Computed values

Pd3P2S8 (palladium thiophosphate) (P-3m1)
functional: HSE06
theoretical direct band gap: 2.85 eV
density: 3.16 g cm⁻³
decomposition energy (negative if stable): -68 meV/atom

Y2Zr5O13 (P1)
functional: PBE
theoretical direct band gap: 3.97 eV

Sr3Co2WO9 (P1)
functional: r²SCAN+U
theoretical direct band gap: 1.58 eV

Na2AgPO4 (I-42m)
functional: HSE06
theoretical direct band gap: 4.41 eV

GeTe (germanium telluride) (Pnma)
functional: r²SCAN+D4
theoretical direct band gap: 0.63 eV

SbBr5 (antimony pentabromide) (P6_3/mmc)
functional: HSE06
theoretical direct band gap: 1.09 eV

Ba2Sc2S5 (Ima2)
functional: r²SCAN+rVV10
theoretical direct band gap: 1.87 eV

2H-PbI2 (P-3m1)
functional: HSE06
theoretical direct band gap: 2.93 eV
observed: band gap 2.3 eV (hexagonal, 300 K, direct)

calcite-type indium borate (R-3c)
functional: r²SCANh
theoretical direct band gap: 5.06 eV
density: 5.54 g cm⁻³
decomposition energy (negative if stable): -96 meV/atom

RbTlPbO2 (P2_1/c)
functional: HSE06
theoretical direct band gap: 2.16 eV

CsCaLaTe3 (Cmcm)
functional: HSE06
theoretical direct band gap: 2.52 eV

KTaO3 (potassium tantalate) (R-3)
functional: HSE06
theoretical direct band gap: 6.33 eV
observed: KTaO3 (Pm-3m): smallest direct gap 4.35 eV (single crystal, spectroscopic ellipsometry)